Calculated properties

Cs4PuCl7 (No. 12) by r²SCAN+rVV10 -> theoretical minimum direct energy gap 1.02 eV
K2NaLaF6 (P21/c) by HSE06 -> theoretical minimum direct energy gap 8.62 eV, theoretical fundamental gap including spin–orbit effects 8.59 eV
Ca2MgSnCl8 (No. 10) by r²SCAN+rVV10 -> theoretical minimum direct energy gap 3.79 eV, theoretical fundamental gap including spin–orbit effects 3.38 eV
GdMnGe2O7 (No. 67) by HSE06 -> theoretical minimum direct energy gap 3.77 eV
defect spinel Zn2Ti3O8 by HSE06 -> theoretical minimum direct energy gap 4.49 eV, ρ 4.53 g/cm3, E_compound − E_competing phases -13 meV per atom; vs experiment: density 4.52 g/cm³ (ordered spinel, X-ray density)
C3H14FInN2O6P2 (No. 2) by HSE06 -> theoretical minimum direct energy gap 6.91 eV, theoretical fundamental gap including spin–orbit effects 6.89 eV
thortveitite-type Mn2P2O7 (C2/m) by HSE06 -> theoretical minimum direct energy gap 5.41 eV
PdS (No. 131) by HSE06 -> theoretical minimum direct energy gap 1.05 eV, theoretical fundamental gap including spin–orbit effects 0.99 eV, theoretical minimum direct band gap with spin-orbit coupling 0.99 eV; vs experiment: PdS (P42/m): optical gap 1.6 eV (at an unstated temperature), band gap 1.6 eV (approximate, n-type)
Li4PbFeO6 (No. 5) by HSE06 -> theoretical minimum direct energy gap 1.83 eV, theoretical fundamental gap including spin–orbit effects 1.70 eV
AgScW2O8 (No. 15) by r2SCAN -> theoretical minimum direct energy gap 2.39 eV, theoretical fundamental gap including spin–orbit effects 2.18 eV
Li3Sb2(PO4)3 (No. 14) by r2SCAN -> theoretical minimum direct energy gap 4.32 eV, theoretical fundamental gap including spin–orbit effects 4.26 eV
KNbF6 (No. 132) by HSE06 -> theoretical minimum direct energy gap 7.61 eV, theoretical fundamental gap including spin–orbit effects 7.56 eV